DFT results

Formula & Space group & System & Method & Remark & Result & measured \\
\hline
NiAg2Zn5 & I4/mmm & - & DFT (r2SCAN) & - & unscreened plasma energy of free electrons 7.51 eV; least unscreened plasma energy over polarisations 6.72 eV; lowest plasmon 11.46 eV; plasmonic quality −ε1/ε2 at 633 nm 0.38; sunlight absorbed by an opaque piece 27 %; daylight through a 10 nm film 25 % & - \\
Ba2AgF6 & Cmce, #64 & - & DFT (r2SCAN) & - & electron mass (along c) 3.3 m_e; electron mass (along b) 4.8 m_e & - \\
alpha-quartz GeO2 & P3121 & N on O's site next to N on O's site & hybrid DFT (HSE06) & the host may rearrange around N_O–N_O(+2); the host may rearrange around N_O(+2) & binding energy (positive if they attract) (Fermi level at the host's own trapped hole's level) 0.91 eV & - \\
ordered MgSe0.2S0.8 & I4/mmm, #139 & - & r2SCAN + SOC & - & valence split off energy 0.18 eV; valence spin splitting 0.00 meV; valence spin splitting coefficient α 0.00 eV Å; conduction spin splitting 0.00 meV; conduction spin splitting coefficient α 0.00 eV Å & - \\
Hf3TaGa2 & Fmm2, #42 & - & DFT (r2SCAN) & - & wavelength (dip in reflectance) 510 nm; reflectance (dip in reflectance) 44 % & - \\
La3IrSn3Ge2 & P-62m, #189 & - & DFT (r2SCAN) & - & electrons per atom (filled shells, Sn 5s) 1.4; band centre from the Fermi level (filled shells, Sn 5s) -7.66 eV; electrons per atom (filled shells, Sn 5p) 2.5; band centre from the Fermi level (filled shells, Sn 5p) -3.30 eV; electrons per atom (filled shells, Ge 4s) 1.4; band centre from the Fermi level (filled shells, Ge 4s) -8.36 eV & - \\
Ag2Se2O7 & P-1, #2 & - & DFT (r2SCAN) & - & bulk modulus 36 GPa & - \\
Ag2Li2SrP2 & R-3m, #166 & - & PBEsol+D3(BJ) & - & theoretical band gap 0.3 eV & - \\
HfNiRhZn & F-43m, #216 & - & DFT (r2SCAN) & - & colour CIELAB (L*) 70; colour CIELAB (a*) -5; colour CIELAB (b*) -2; colour CIELAB (C*) 6 & - \\
U2Ru3Be & R-3m, #166 & - & DFT (r2SCAN) & - & reflectance (450 nm) 61 %; reflectance (550 nm) 65 %; reflectance (633 nm) 64 %; reflectance (650 nm) 64 % & - \\
Mg2IrSb & P6_3/mmc, #194 & - & DFT (r2SCAN) & metallic, and in good metals electrons carry most of the heat & bulk over shear modulus 2.45; longitudinal sound speed 4.53 km/s; transverse sound speed 2.33 km/s; mean sound speed 2.61 km/s; Debye temperature 291 K; minimum lattice thermal conductivity 0.72 W/(m K) & - \\
Cs3Hg4(101) surface & C2/m, #12 & - & r2SCAN+rVV10 & - & surface energy 0.3 J/m2 & - \\
CuCdGaS3 & Cm & In on Cd's site & r2SCAN with HSE06 band edges & - & transition level above valence band (+1/0) 1.39 eV; transition level below conduction band (+1/0) 0.02 eV & - \\
Ca2CuZn2P3 & P6_3/mmc, #194 & - & DFT (r2SCAN) & - & elastic constant (C11) 176 GPa; elastic constant (C12) 43.7 GPa; elastic constant (C13) 35.2 GPa; elastic constant (C33) 124 GPa; elastic constant (C44) 42.0 GPa & - \\
La8Au2Al & Imm2, #44 & - & DFT (r2SCAN) & - & volume 32 Å³/atom & - \\
NdZn3 & Pnma & - & DFT (r2SCAN) & - & states at the Fermi level 0.56 per eV per atom & - \\
Mn4RhS8 & C2/m & - & DFT (r2SCAN) & - & mean Bader charge (Mn) 1.31 e; mean Bader charge (Rh) 0.59 e; mean Bader charge (S) -0.73 e & - \\
TlMoBr6 & P-1 & - & r2SCAN+U+rVV10 & - & theoretical band gap 0.8 eV & - \\
Y3NbO & Pm-3m, #221 & - & r2SCAN+rVV10 & - & formation energy -1.1 eV/atom & - \\
BiInS3 & Pnma, #62 & In_Bi defect, in the growth environment that most promotes this defect & r2SCAN+rVV10 with HSE06 band edges & further charges may be stable & formation energy with Fermi level at valence band top (charge +2) 0.45 eV; formation energy with Fermi level at valence band top (charge +1) 0.64 eV; formation energy with Fermi level at valence band top (charge 0) 0.64 eV; formation energy with Fermi level at valence band top (charge -1) 2.67 eV; formation energy with Fermi level at valence band top (charge -2) 4.78 eV & - \\
Sc3NiGe2 & Pnma, #62 & - & DFT (r2SCAN) & - & electrons per atom (filled shells, Sc 3d) 1.8; band centre from the Fermi level (filled shells, Sc 3d) -1.80 eV; electrons per atom (filled shells, Ni 3d) 8.9; band centre from the Fermi level (filled shells, Ni 3d) -2.20 eV; electrons per atom (filled shells, Ge 4s) 1.4; band centre from the Fermi level (filled shells, Ge 4s) -8.80 eV & - \\
C6H16Ag2Cl4N2(100) surface & P2_1/c, #14 & Ag termination above Cl, from the bulk band edges & r2SCAN+rVV10 & - & surface electron affinity 3.3 eV & - \\
TiSiP2 & Pm, #6 & - & DFT-PBEsol & - & density 3.927 g/cm³; mean distance to the nearest neighbour 2.329 Å; lattice constant a 3.484 Å; lattice constant b 3.503 Å; lattice constant c 5.075 Å; β of the conventional cell 109.7 ° & - \\
RbNa2Bi & Cmcm, #63 & - & hybrid DFT (HSE06) & - & density of states within about 0.2 eV of the Fermi level 0.088 states/eV per atom & - \\
Ti2Sn & I4/mmm, #139 & - & HISS & - & volume 18 Å³/atom & Ti2Sn (P63/mmc): volume = 17.81 Å³/atom (diffraction) \\
Fe2Co3Pd3 & P-4m2 & neutral B interstitial, 32-atom cell, from the pure elements & PET-OMat-S (machine-learned potential) & - & formation energy 0.1 eV & - \\
CrMn3Te8 & R-3m, #166 & - & r2SCAN+rVV10 & - & magnetic moment 1.0 μB/atom & - \\
calcium orthogermanate (100) with a dicobalt silicide (100) overlayer & - & - & r2SCAN+rVV10 & - & shortest distance across 1.93 Å; interface dipole 2.75 eV & - \\
Ti2Fe2CoPtAl2 & P-4m2, #115 & - & DFT (r2SCAN) & - & log moment slope with log volume 5.59; hydrostatic bulk modulus 145 GPa & - \\
aluminum telluride (Al2Te3) & Cmc2_1, #36 & gap: HSE06, wavelength: 589, thickness: 500 & r2SCAN with independent particles and HSE06's gap, at long wavelengths & - & long-wave refractive index by independent particles 2.74; long-wave birefringence by independent particles 0.151 & - \\
Sc2VTe5 & C2, #5 & - & r2SCAN+rVV10 & - & magnetic moment 0.0 μB/atom & - \\
CaSn4Se5 & Immm & - & r2SCAN + SOC & The undoped crystal's own electrons and holes change the coefficient by 10 μV/K or more up to 10¹⁸ per cm³ at 300 K, up to 10¹⁹ at 600 K and up to 10¹⁹ at 900 K, and the second set's often at heavier doping and lower temperature too. Those values hang on the gap, and on giving electrons and holes the same relaxation time. r2SCAN usually makes a gap too narrow. HSE06 gives these bands a gap of 0.23 eV & undoped Seebeck coefficient (a, 300 K) 129 μV/K; undoped Seebeck coefficient (a, 600 K) 66 μV/K; undoped Seebeck coefficient (a, 900 K) 45 μV/K; undoped Seebeck coefficient (b, 300 K) 60 μV/K; undoped Seebeck coefficient (b, 600 K) 55 μV/K; undoped Seebeck coefficient (b, 900 K) 58 μV/K & - \\